DFT results

## Li₄BaYb₂As₄ [Immm, no. 71]
r²SCAN results
formation energy: -1.11 eV/atom

## TlPu3O9 [P-1]
r2SCAN+U results
formation energy: -2.47 eV/atom

## CrAu8Al2 [C2/m]
r²SCAN results
formation energy: -0.19 eV/atom

## Cs₂MoI₆ [P-3m1, no. 164]
AM05 results
remark: doubtful: it includes the strain energy of another functional's geometry
formation energy: -0.84 eV/atom

## LiY₂TaO₆ [R3, no. 146]
r²SCAN results
formation energy: -3.38 eV/atom

## YPd₆Au₆ [Immm, no. 71]
r²SCAN results
formation energy: -0.29 eV/atom

## ScHfGa₆ [P4/mmm, no. 123]
r²SCAN results
formation energy: -0.45 eV/atom

## Ni₂IrInB [P4/mmm, no. 123]
r²SCAN results
formation energy: -0.21 eV/atom

## Ba₂CuO₃ [Immm, no. 71]
OFR2 results
remark: doubtful: it includes the strain energy of another functional's geometry
formation energy: -2.11 eV/atom

## Ba₃Lu₄O₉ [R3, no. 146]
r²SCAN results
formation energy: -3.49 eV/atom

## Heusler Co₂TiSn
PBEsol results
formation energy: -0.41 eV/atom
experiment: formation enthalpy = -154 kJ/mol (powder, 298 K, high-temperature direct synthesis calorimetry)

## Cu2CoSbO5 [C2/m]
r2SCAN+U+rVV10 results
formation energy: -1.08 eV/atom